DFT results

Pb2Cu3PdO7 in P2/m by r²SCAN -> cell volume per atom 12.8 Å³ per atom
NiIrYP2 in #119 by MACE-MPA-0 (machine-learned potential) -> cell volume per atom 15.1 Å³ per atom
ZrSc3Cs3Te8 in #166 by r²SCAN+rVV10 -> cell volume per atom 36.9 Å³ per atom
Co4Pt3Ge4 in #156 by PET-OMat-S (machine-learned potential) -> cell volume per atom 14.2 Å³ per atom
Ti2TaAu in Ama2 by r²SCAN -> cell volume per atom 16.8 Å³ per atom
Co4VZr in #216 by r²SCAN -> cell volume per atom 13.0 Å³ per atom
gallium(III) sulfide (Ga2S3) in #166 by r²SCAN+rVV10 -> cell volume per atom 18.9 Å³ per atom [expt.: Ga2S3 (Cc): volume 21.34 Å³/atom (294 K, diffraction)]
Cu3Te3I in #113, non-spin-polarized by r²SCAN+rVV10 -> cell volume per atom 26.1 Å³ per atom
PtIrYSi2 in #129 by r²SCAN -> cell volume per atom 16.8 Å³ per atom
MoZnN2 in #194 by GGA-PBEsol -> cell volume per atom 9.6 Å³ per atom
Ga4B2As3Sb3 in #156 by r²SCAN -> cell volume per atom 22.7 Å³ per atom
BiAlRbH in #160 by r²SCAN -> cell volume per atom 29.1 Å³ per atom
Ca3Tl4Al2 in C2/m by PET-MAD-S 1.6 (machine-learned potential) -> cell volume per atom 26.4 Å³ per atom
AgLaMg4 in #123 by AM05 -> cell volume per atom 23.1 Å³ per atom
cadmium pyroarsenate (Cd2As2O7) in #2 by r²SCAN-L -> cell volume per atom 14.0 Å³ per atom [expt.: Cd2As2O7 (C2/m): volume 13.55 Å³/atom (293 K, diffraction)]
Y5Si3 in P63/mcm by PET-OMATPES (a learned potential that was trained on r²SCAN), at its own relaxed structure and not DFT's -> cell volume per atom 24.8 Å³ per atom